formula & symmetry & case & lab value & method & calculated minimum vertical band gap [eV] \\
\hline
SrCaH4 & Pmn21 & (100) surface, 9.3 Å film & - & PBE0@PBE & 4.821 \\
ordered W0.75Mo0.25Se2 & P-6m2 & uniaxially strained by +3% along [11-20] & - & HSE06@PBE & 1.772 \\
Al2GaBN4 & I-42m & (100) in-plane biaxial strain of -0.8% & - & DFT-LDA & 2.974 \\
ZnCd2MgSe4 & I-4 & (001) in-plane biaxial strain of +2.4% & - & HSE06@PBE & 1.779 \\
ZnHgSeTe (11-20) & R3m & 6.6 Å thin film & - & DFT (PBE) & 1.158 \\
InAlP2 & P-4m2 & - & Al0.5In0.5P (alloy, F-43m): smallest direct gap 2.61 eV (film, 6e+17 carriers per cm³, p-type cladding layer in laser structure, photoreflectance) & hybrid DFT (HSE06) & 2.541 \\
zinc blende BN & - & at p = 4 GPa & BN (hexagonal (layered), P63/mmc): smallest direct gap 6.42 eV (film, 300 K, photocurrent excitation spectroscopy) & GFN1-xTB (tight binding) & 9.960 \\
WTe2 & - & sheet, two layers, turned 180°, Te over a hollow & - & rev-vdW-DF2 & 1.101 \\
rutile GeO2 & P42/mnm & - & band gap 4.68 eV (rutile, 10 K, optical absorption) & PBE0@PBE & 4.151 \\
rock salt SrS & Fm-3m & (111) in-plane biaxial strain of +4.5% & unstrained SrS (NaCl structure, Fm-3m): smallest direct gap 4.83 eV (2 K, at X) & GW (G0W0 from PBE) & 4.425 \\
α-B & R-3m & at 5 GPa & B (amorphous): smallest direct gap 1.38 eV (film, from spectral dependence of imaginary permittivity, optical constants) & HSE06@PBE & 2.165 \\
Al4P2AsSb & R3m & (11-20) surface, 10.1 Å film & - & r2SCAN+D3(BJ) & 1.086 \\
GaIn2P2As & I-4m2 & - & - & hybrid DFT (HSE06) & 1.276 \\
zinc blende ZnO & - & (001) in-plane biaxial strain of +1.5% & unstrained ZnO (zinc blende, F-43m): band gap 3.27 eV & HSE06@PBE & 2.375 \\
Al2BP3 & P3m1 & - & - & GW (G0W0 from PBE) & 2.098 \\
rock salt SrTe & Fm-3m & (110) in-plane biaxial strain of -1.2% & unstrained SrTe (Fm-3m): smallest direct gap 3.6 eV (optical spectroscopy) & PBE0@PBE & 3.842 \\
ZnSe & - & at p = 2 GPa & ZnSe (F-43m) at ambient pressure: band gap 2.82 eV & mBJ & 2.972 \\
ScGaN2 & P-4m2 & - & - & GW (G0W0 from PBE) & 3.760 \\
RbF & Fm-3m & with the lattice vectors of CsF & unstrained RbF (NaCl structure, Fm-3m): band gap 10.35 eV & GW (G0W0 from PBE) & 8.351 \\
Ga3NP2 & Imm2 & - & - & SCAN & 0.616 \\
cubic CdF2 & - & - & smallest direct gap 8.7 eV & HSE06@PBE & 5.629 \\
lithium niobite (NbLiO2) & - & at p = 8 GPa & - & HSE06@PBE & 2.490 \\
Sn2GeSiO8 & Pmmm & (100) in-plane biaxial strain of -1% & - & rSCAN & 2.143 \\
β-NaN3 & - & uniaxially strained by +3% along [0001] & - & GW (G0W0 from PBEsol) & 7.745 \\
rutile-type SiO2 & - & - & optical gap 8.75 eV (single crystal, 290 K, optical absorption threshold) & TASK & 7.772 \\
CuPt-ordered GaP0.5As0.5 & R3m & (11-20) in-plane biaxial strain of +0.75% & GaP0.5As0.5 (alloy, F-43m): smallest direct gap 2.04 eV (polycrystal, 1e+17 carriers per cm³, 300 K, electroreflectance) & HSE06@PBE & 1.680 \\
gamma-CuBr & F-43m & - & band gap 3.08 eV (direct) & GFN1-xTB (tight binding) & 2.183 \\
ordered In0.5Ga0.5N & R3m & - & In0.5Ga0.5N (alloy, wurtzite, P63mc): band gap 1.75 eV (film, 295 K, optical absorption) & HSE06@PBE & 1.195 \\
HfPtSi & F-43m & - & - & GW (G0W0 from PBE) & 2.749 \\
hexagonal Na3P & P63/mmc & -1% biaxial strain in the (0001) plane & - & HSE06@PBE & 1.191 \\
VInBa2O6 & Fm-3m & with the lattice vectors of Ba2InTaO6 & - & HSEsol & 2.920 \\
WSeTe & - & 2D form, 2L, θ = 180°, Te-over-hollow registry & - & rev-vdW-DF2 & 0.871 \\